monoclinic magnesium manganese tantalum nitride Mg2MnTaN4 in P2/m, No. 10 | DFT (r2SCAN) | energy above the convex hull: 64 meV per atom | crystal binding energy relative to isolated atoms: 5.30 eV/atom | electronic density of states at the Fermi level N(EF): 0.16 per eV per atom | γ_bare: 3.12 mJ/(mol K²) | theoretical density: 6.97 g/cm3 | energy of formation including the spin-orbit interaction: -1.074 eV/atom
rhombohedral tin sulfide SnS2 in R-3m, No. 166 | r2SCAN+rVV10 | Cv (T = 50 K): 15.6 J/(mol K) | Cv (T = 100 K): 37.5 J/(mol K) | Cv (T = 200 K): 60.6 J/(mol K) | Cv (T = 298 K): 67.8 J/(mol K) | Cv (T = 600 K): 72.9 J/(mol K) | Cv (T = 1000 K): 74.1 J/(mol K) [lab value: SnS2 (P-3m1): heat capacity 70.11 J/(mol K) (298.15 K, evaluated compilation)]
orthorhombic cadmium neptunium fluoride CdNp2F11 in Ibam, No. 72 | r2SCAN+U | energy above the convex hull: 70 meV per atom | electronic density of states at the Fermi level N(EF): 0.36 per eV per atom | γ_bare: 11.8 mJ/(mol K²) | theoretical density: 5.72 g/cm3 | Fermi-level DOS including spin-orbit effects: 0.37 per eV per atom
Fe-Zr-P metallic glass (20 at.% Zr and 12 at.% P, balance Fe) | DFT (r2SCAN) (remark: a learned potential made the glass) | vibrational entropy at 300 K: 3.64 k_B per atom | vibrational zero-point energy: 36.2 meV per atom